| compound | space group | system | functional | result | experiment |
|---|---|---|---|---|---|
| MgZrPt | Pnma | - | r²SCAN | volume 19 Å³ per atom | - |
| LuScO₃ | P6₃cm | - | HSE06 | electronic permittivity 3.77; refractive index 1.94; birefringence 0.048; reflectance below the gap 0.103; electronic polarisability 7.40 Å³ per formula unit | - |
| Ba3CaAu4 | P4/mmm | - | r²SCAN | absorption of a small sphere in water (400 to 700 nm) 31 μm²/μm³; absorption of a small sphere in water (700 to 1350 nm) 13 μm²/μm³ | - |
| NiSi | Pmmn | - | r²SCAN | highest mode slope 3.1 cm-1/GPa; highest mode Gruneisen parameter 1.31; least Gruneisen parameter of modes from 50 cm-1 1.03; bulk modulus 173 GPa | bulk modulus = 162 GPa (powder, 300 K, diamond anvil cell XRD to 44 GPa) |
| CrO(OH) | Pmn21 | - | r2SCAN+U | bulk over shear modulus 1.58; longitudinal sound speed 8.63 km/s; transverse sound speed 5.06 km/s; mean sound speed 5.61 km/s; Debye temperature 841 K; minimum lattice thermal conductivity 2.6 W/(m K) | - |
| Cd₂Si₂BiP₃(001) surface | C2 | - | r2SCAN+rVV10 | surface energy 0.7 J/m² | - |
| Ca₃Ga₂Si₃O₁₂ garnet | - | neutral Ca vacancy defect (VCa), at the Ca-rich extreme | r²SCAN | unrelaxed formation energy 11.34 eV; change of net moment 2 μB | - |
| Nb₃Ga₄ | Immm | - | r²SCAN | density of states within about 0.2 eV of the Fermi level 0.403 states/eV per atom | - |